HSE06 hybrid DFT predicts that WCoNi₆ (P4/mmm) has an E_f of 0.04 eV atom⁻¹. r2SCAN meta-GGA gives Ca2NiP (Amm2) a reflectivity at 450 nm of 31 %, a reflectivity at 550 nm of 44 %, a reflectivity at 633 nm of 42 % and a reflectivity at 650 nm of 43 %. r²SCAN+rVV10 gives C₂₂H₁₄Br₂F₄N₆O₂Zn (C2) a principal component of the electric field gradient at the zinc site of -2.41 ×10²¹ V/m², an electric field gradient asymmetry η at the zinc nucleus of 0.41, a magnitude of the Zn quadrupole coupling constant of 7.12 MHz, a highest nuclear quadrupole resonance frequency of zinc of 2.07 MHz, a principal component of the electric field gradient at the oxygen site of -15.4 ×10²¹ V/m² and an electric field gradient asymmetry η at the oxygen nucleus of 0.10. r²SCAN+rVV10 with HSE06 band edges predicts that YCrO₃(001)/SrTiO₃(110) has a VBM of YCrO₃ relative to SrTiO₃ of 0.957 eV and a CBM of YCrO₃ relative to SrTiO₃ of 2.05 eV. HSE06 hybrid DFT predicts that RbTiNbO₅ (Pnma) has a calculated energy gap of 4.42 eV. r2SCAN meta-GGA predicts that Mg₈Rh₂Pd (C2/m) has a real part of the dielectric function at 633 nm of -5.4 and an ε″(633 nm) of 13. HSE06 hybrid DFT predicts that PbTe (Cmcm) has a calculated energy gap of 1.03 eV. Experiment gives PbTe (NaCl type, Fm-3m) a band gap of 0.29 eV (at L). HSE06 hybrid DFT predicts that CdZn3S4 (P3m1) has a calculated energy gap of 2.74 eV. When Cd0.25Zn0.75S (alloy, P63mc) is measured, the band gap is 3.2 eV (film, optical absorption).